{"formula": "Bi2O3", "sg": "P-421c", "xc": "r2SCAN+rVV10", "average volume per atom [Å3/atom]": 17, "expt.": "volume 16.88 Å³/atom (diffraction)"}
{"formula": "La5Sn3", "sg": "I4/mcm", "xc": "r2SCAN meta-GGA", "calculated SOC-corrected band gap [eV]": 0.00}
{"formula": "monoclinic La(CN2)Cl", "sg": "P21/m, #11", "case": "Pr-on-La substitution (PrLa)", "xc": "r2SCAN with HSE06 band edges", "remark": "further charges may be stable; 4f levels left out", "(0/2-) CTL above the VBM [eV]": 4.34, "(0/2-) CTL below the CBM [eV]": 0.32}
{"formula": "orthorhombic scandium germanide (Sc2Ge5)", "sg": "Pmmn, #59", "xc": "r2SCAN meta-GGA", "worst-axis ρ0λ [×10⁻¹⁶ Ω m²]": 42.8}
{"formula": "cubic intermetallic Ti6Fe7Al16", "sg": "Fm-3m, #225", "xc": "PBEsol+DMFT at 600 K with a fixed double counting, paramagnetic", "PM-state E_gap (DMFT) [eV]": 0.0, "DMFT mass enhancement": 1.57, "γ_DMFT per f.u. [mJ/(mol K²)]": 129.3, "largest unscreened (instantaneous) local moment along one axis within DMFT [μB]": 1.79, "largest long-lived local moment along one axis in paramagnetic DMFT [μB]": 0.62}
{"formula": "monoclinic Ba(N3)2", "sg": "P21/m, #11", "xc": "r2SCAN meta-GGA", "cv at 298 K [J/(g K)]": 0.541}
{"formula": "orthorhombic intermetallic ZrRh5", "sg": "Cmmm, #65", "xc": "r2SCAN meta-GGA", "shortest Rh–Rh distance [Å]": 2.66, "distance between the nearest zirconium and rhodium atoms [Å]": 2.74}
{"formula": "monoclinic LaZnB5O10", "sg": "P21/c, #14", "xc": "r2SCAN meta-GGA", "distance between the nearest boron and oxygen atoms [Å]": 1.34, "distance between the nearest zinc and oxygen atoms [Å]": 2.05, "distance between the nearest lanthanum and oxygen atoms [Å]": 2.37}
{"formula": "rhombohedral magnesium cadmium zinc oxide (MgCd2Zn2O5)", "sg": "R3m, #160", "case": "+2% biaxial strain in the (10-10) plane", "xc": "SevenNet-0+D3(BJ) (machine-learned potential)", "lowest Γ-point phonon frequency excluding acoustic modes (imaginary reported as negative) [cm⁻¹]": 35.92}
{"formula": "orthorhombic intermetallic La2Ir3CuAl4", "sg": "C222, #21", "case": "neutral Cu-on-La antisite defect (CuLa), 30-atom cell, from the pure elements", "xc": "r2SCAN+SOC", "remark": "doubtful: it includes the strain energy of another functional's geometry", "defect formation energy [eV]": 3.6}
{"formula": "orthorhombic zinc beryllium oxide (Zn2BeO3)", "sg": "Imm2, #44", "case": "interstitial O (O_i)", "xc": "r2SCAN with HSE06 band edges", "(1+/0) CTL above the VBM [eV]": 0.69, "(1+/0) CTL below the CBM [eV]": 2.88, "(0/1-) CTL above the VBM [eV]": 2.57, "(0/1-) CTL below the CBM [eV]": 1.00}
{"formula": "cubic intermetallic Ti3Ni", "sg": "Pm-3n, #223", "xc": "r2SCAN meta-GGA", "perceptual lightness L*": 84, "color coordinate a*": -4, "yellowness (b*)": 14, "C*ab": 14}
{"formula": "Fe3(PO4)2(OH)2", "sg": "P21/c", "case": "at 600 K", "xc": "r2SCAN+U", "median free path ℓ of the phonons that carry heat [nm]": 4.6, "median vg (heat carriers) [km s⁻¹]": 3.1, "median heat-carrier lifetime [ps]": 1.3}
{"formula": "monoclinic lithium thallium zinc selenide (LiTlZnSe2)", "sg": "C2/m, #12", "xc": "r2SCAN meta-GGA", "conduction-band effective mass along b [m₀]": 0.28, "effective electron mass at 3° to the a* axis [m₀]": 0.30, "effective electron mass at 3° to the c direction [m₀]": 0.49}
{"formula": "tetragonal MgF2", "xc": "DFT (PBEsol)", "remark": "the highest polar mode's", "transverse optical phonon frequency at the Γ point [cm⁻¹]": 443}
{"formula": "monoclinic AgSbBr4", "sg": "C2/c, #15", "xc": "r2SCAN+rVV10 shifted to the HSE06 gap", "long-wavelength index of refraction": 2.38, "high-frequency dielectric constant ε∞": 5.65, "RI at 589 nm": 2.59, "zero-frequency electronic birefringence Δn(0)": 0.324, "optical anisotropy Δn (589 nm)": 0.522, "V-number": 7.3}